First-principles data

compound, symmetry, theory, result, lab value
La₇In₃ intermetallic, "Immm, no. 71", r²SCAN, elastic shear modulus 19.3 GPa; modulus of elasticity 50.2 GPa; ν 0.30; crystallographic density D_x 6.70 g/cm^3; bulk modulus 41.8 GPa; Ranganathan–Ostoja-Starzewski anisotropy index 0.82, -
TiRhAu₂ intermetallic, "P4/nmm, no. 129", r²SCAN, elastic shear modulus 54.5 GPa; modulus of elasticity 148 GPa; ν 0.36; crystallographic density D_x 14.2 g/cm^3; bulk modulus 176 GPa; Ranganathan–Ostoja-Starzewski anisotropy index 1.1, -
CaAg₂Al₂ intermetallic, "I4/mmm, no. 139", r²SCAN, elastic shear modulus 21.0 GPa; modulus of elasticity 57.2 GPa; ν 0.36; crystallographic density D_x 4.95 g/cm^3; bulk modulus 67.9 GPa; Ranganathan–Ostoja-Starzewski anisotropy index 0.58, -
Pb2AuI7, P-1, r2SCAN+rVV10, elastic shear modulus 9.2 GPa; modulus of elasticity 23.4 GPa; ν 0.28; crystallographic density D_x 6.48 g/cm^3; bulk modulus 16.0 GPa; Ranganathan–Ostoja-Starzewski anisotropy index 1.2, -
Zr4CoPd, P4/mcc, r²SCAN, elastic shear modulus 20.7 GPa; modulus of elasticity 58.9 GPa; ν 0.42; crystallographic density D_x 7.64 g/cm^3; bulk modulus 125 GPa; Ranganathan–Ostoja-Starzewski anisotropy index 2.4, -
Ba₂LaZn₂TaO₈, "P4/mmm, no. 123", r²SCAN, elastic shear modulus 78.1 GPa; modulus of elasticity 199 GPa; ν 0.28; crystallographic density D_x 7.35 g/cm^3; bulk modulus 146 GPa; Ranganathan–Ostoja-Starzewski anisotropy index 0.33, -
TaCo₅ intermetallic, "Cmmm, no. 65", r²SCAN, elastic shear modulus 104 GPa; modulus of elasticity 271 GPa; ν 0.30; crystallographic density D_x 11.3 g/cm^3; bulk modulus 228 GPa; Ranganathan–Ostoja-Starzewski anisotropy index 1.3, -
TiTaGeC, P-6m2, r²SCAN, elastic shear modulus 75.0 GPa; modulus of elasticity 199 GPa; ν 0.33; crystallographic density D_x 9.52 g/cm^3; bulk modulus 190 GPa; Ranganathan–Ostoja-Starzewski anisotropy index 1.7, -
Sr₅SnTe₆ (strontium tin telluride), "C2/m, no. 12", r2SCAN+rVV10, elastic shear modulus 23.0 GPa; modulus of elasticity 57.4 GPa; ν 0.25; crystallographic density D_x 5.04 g/cm^3; bulk modulus 37.8 GPa; Ranganathan–Ostoja-Starzewski anisotropy index 1.4, -
NbNi₂B₂ (niobium nickel boride), "Cmc2₁, no. 36", r²SCAN, elastic shear modulus 151 GPa; modulus of elasticity 383 GPa; ν 0.27; crystallographic density D_x 7.92 g/cm^3; bulk modulus 280 GPa; Ranganathan–Ostoja-Starzewski anisotropy index 0.28, -
Ag₂MgGeS₄, "Pmn2₁, no. 31", r²SCAN, elastic shear modulus 16 GPa; modulus of elasticity 45 GPa, -
Ba₃AlP₃ (barium aluminum phosphide), "Cmce, no. 64", r2SCAN+rVV10, elastic shear modulus 20.8 GPa; modulus of elasticity 54.0 GPa; ν 0.30; crystallographic density D_x 4.17 g/cm^3; bulk modulus 45.0 GPa; Ranganathan–Ostoja-Starzewski anisotropy index 0.47, -
pyrite-type MgTe2, Pa-3, r2SCAN+rVV10, elastic shear modulus 26.4 GPa; modulus of elasticity 65.9 GPa; ν 0.25; crystallographic density D_x 5.31 g/cm^3; bulk modulus 43.6 GPa; Ranganathan–Ostoja-Starzewski anisotropy index 0.02, -
Zn₂FeTeO₆, "P1, no. 1", r2SCAN+U, elastic shear modulus 54.3 GPa; modulus of elasticity 147 GPa; ν 0.35; crystallographic density D_x 6.24 g/cm^3; bulk modulus 164 GPa; Ranganathan–Ostoja-Starzewski anisotropy index 0.51, -
ZnGeTeO6, P-31c, r²SCAN, elastic shear modulus 67.0 GPa; modulus of elasticity 176 GPa; ν 0.31; crystallographic density D_x 6.19 g/cm^3; bulk modulus 144 GPa; Ranganathan–Ostoja-Starzewski anisotropy index 1.1, -
Nd(ClO4)3, P63/m, r²SCAN, elastic shear modulus 16.0 GPa; modulus of elasticity 40.9 GPa; ν 0.28; crystallographic density D_x 3.33 g/cm^3; bulk modulus 26.9 GPa; Ranganathan–Ostoja-Starzewski anisotropy index 1.4, -
Co₃RuSb₁₂ (cobalt ruthenium antimonide), "R3̄, no. 148", r²SCAN, elastic shear modulus 52.2 GPa; modulus of elasticity 132 GPa; ν 0.26; crystallographic density D_x 7.60 g/cm^3; bulk modulus 93.1 GPa; Ranganathan–Ostoja-Starzewski anisotropy index 0.34, -
Ba₃HfSnSe₄S₃, "P6₃, no. 173", r2SCAN+rVV10, elastic shear modulus 15 GPa; modulus of elasticity 40 GPa, -
Zr₅Re₂₄ intermetallic, "I4̄3m, no. 217", r²SCAN, elastic shear modulus 105 GPa; modulus of elasticity 283 GPa; ν 0.35; crystallographic density D_x 17.7 g/cm^3; bulk modulus 316 GPa; Ranganathan–Ostoja-Starzewski anisotropy index 0.16, -
Ca3RhGa3, C2/m, r²SCAN, elastic shear modulus 23.5 GPa; modulus of elasticity 61.1 GPa; ν 0.30; crystallographic density D_x 4.39 g/cm^3; bulk modulus 50.0 GPa; Ranganathan–Ostoja-Starzewski anisotropy index 1.5, -
Ag₁₆In₁₅RuTe₂₄Se₈, "P1, no. 1", r2SCAN+rVV10, elastic shear modulus 13 GPa; modulus of elasticity 35 GPa, -
germanium telluride (GeTe), "R3̄m, no. 166", r2SCAN+rVV10, elastic shear modulus 20.3 GPa; modulus of elasticity 49.1 GPa; ν 0.21; crystallographic density D_x 5.84 g/cm^3; Ranganathan–Ostoja-Starzewski anisotropy index 3.7, "GeTe (R3m): shear modulus = 23.4 GPa (ultrasonic pulse-echo time of flight), Young's modulus = 50.9 GPa (resonant ultrasound spectroscopy at room temperature), Poisson's ratio = 0.27 (resonant ultrasound spectroscopy at room temperature), density = 6.2 g/cm³"
uranium sesquioxide (U₂O₃), "P3̄m1, no. 164", r2SCAN+U, elastic shear modulus 60 GPa; modulus of elasticity 155 GPa, -
Hf₂Ni₄Cu intermetallic, "C2/m, no. 12", r²SCAN, elastic shear modulus 57 GPa; modulus of elasticity 155 GPa, -